Computed values

With r2SCAN, we obtain for NbTa (Fd-3m) a V/N of 18.1 Å^3/atom. With PET-OMat-S (machine-learned potential), we obtain for FeY2C2 (C2/m) (-1.5% equibiaxial strain in (001)) a V/N of 15.3 Å^3/atom. With r2SCAN, we obtain for Pt3V (Fmmm) a V/N of 14.7 Å^3/atom. When Pt3V (Pm-3m) is measured, the volume is 14.49 Å³/atom (diffraction). With r2SCAN+rVV10, we obtain for KZnCO3F (P-6c2) a V/N of 12.7 Å^3/atom. Experiment gives it a volume of 13.02 Å³/atom (293 K, diffraction). With r2SCAN+rVV10, we obtain for Ba2CaSb2 (P21/c) a V/N of 41.3 Å^3/atom. With GFN1-xTB (tight binding), we obtain for InB3N3P (Amm2) (under 2 GPa) a V/N of 15.0 Å^3/atom. Calculations on Ca6N3I2F (P-3m1) with r2SCAN yield a V/N of 20.1 Å^3/atom. Calculations on Bi6Se2S4Te3 (Cm) with r2SCAN+D3(BJ) yield a V/N of 29.6 Å^3/atom. With r2SCAN, we obtain for Ce3Al (Pm-3m) a V/N of 26.7 Å^3/atom. In experiments on Ce3Al (P63/mmc), the volume is 29.27 Å³/atom (diffraction). Calculations on Bi2MgCaSr (Cmc21) with r2SCAN+rVV10 yield a V/N of 32.6 Å^3/atom. Calculations on Al2Be12Mg3N12 (P-31m) with HSE06 yield a V/N of 7.4 Å^3/atom. Calculations on NbTa2K3O9 (P-3m1) with r2SCAN+D3(BJ)-ATM yield a V/N of 12.7 Å^3/atom. With LDA, we obtain for BaCu2GeSe4 (I222) (+1.5% biaxial strain in the (001) plane) a V/N of 24.3 Å^3/atom. With r2SCAN+D3(BJ), we obtain for C16H11ITe (P1) a V/N of 12.0 Å^3/atom. Calculations on Ga2NpF6 (P-3m1) with r2SCAN+rVV10 yield a V/N of 19.8 Å^3/atom. With r2SCAN, we obtain for AlNi3Y2Ge4 (P-4m2) a V/N of 16.3 Å^3/atom.